Calculations on fluorite-type strontium chloride [Fm3̄m, no. 225] (-2.4% axial strain in the [110] direction) with rev-vdW-DF2 yield a calculated band gap of 5.00 eV. When unstrained SrCl2 (Fm-3m) is measured, the band gap is 7.5 eV (Cl K and L2). With HSE06, we obtain for ordered CdSe₀.₂S₀.₈ [R3m, no. 160] a calculated band gap of 1.71 eV. With HSE03, we obtain for C₅H₅NO₃S [P2₁/c, no. 14] (pressure: 6 GPa) a calculated band gap of 3.90 eV. Calculations on CdS₄Tm₂ thiospinel with HSE06 (remark: 4f levels left out) yield a calculated band gap of 2.14 eV. Measurements on CdS4Tm2 (Fd-3m) find an optical gap of 2.4 eV (spinel, approximate, optical absorption). With r2SCAN, we obtain for CeCu₂GdO₂Te₂ [P4mm, no. 99] a calculated band gap of 0.67 eV. Calculations on Bi₂Mo₂O₇ [Fd3̄m, no. 227] with HSE06 yield a calculated band gap of 0.00 eV. With HISS, we obtain for AuF2 [Cmce] (-1% uniaxial strain along [001]) a calculated band gap of 0.00 eV. Calculations on a random alloy of W₀.₁₄₃Sn₀.₈₅₇S₂ [P3̄m1, no. 164] with HSE06 yield a calculated band gap of 0.80 eV.